| Compound | Symmetry | System | Theory | Calculated band gap [eV] | experiment |
|---|---|---|---|---|---|
| In2Ga2SSe3 | Cm | 2D sheet, number of layers: 2 | PBE0@PBE | 2.6 | - |
| LiV2F6 | P42/mnm | - | DFT-r2SCAN | 0.0 | - |
| cubic cesium strontium chloride | - | - | GW (G0W0 from r²SCAN) | 8.2 | - |
| Na3TaSe2S2 | Fmm2 | - | G0W0 with spin-orbit coupling | 3.3 | - |
| Na4Al3Ti3O12Cl | P-43n | - | DFT-r2SCAN | 5.3 | - |
| lithium zinc thiophosphate | P-42_1m | - | DFT-HSE06 | 3.7 | LiZnPS4 (I-4): band gap 3.38 eV (powder, optical gap) |
| Na2TcI6 | R-3 | - | r²SCAN+rVV10 | 1.2 | - |
| Sr4PbO5 | C2/m | - | r²SCAN+rVV10 | 3.2 | - |
| RuPt | P4/mmm | +1.6% biaxial (001) strain at constant perpendicular cell length | DFT-PBEsol | 0.0 | - |
| zinc-blende CdS | F-43m | -2.25% biaxial strain in the (111) plane | GW (G0W0 from PBE) | 1.9 | unstrained CdS (sphalerite, F-43m): band gap 2.42 eV (298 K) |
| KLiTa2O6 | Cmmm | - | HSE06@PBE | 4.0 | - |
| ZnGa2SnAs4 | I-4 | - | DFT-HSE06 | 0.9 | - |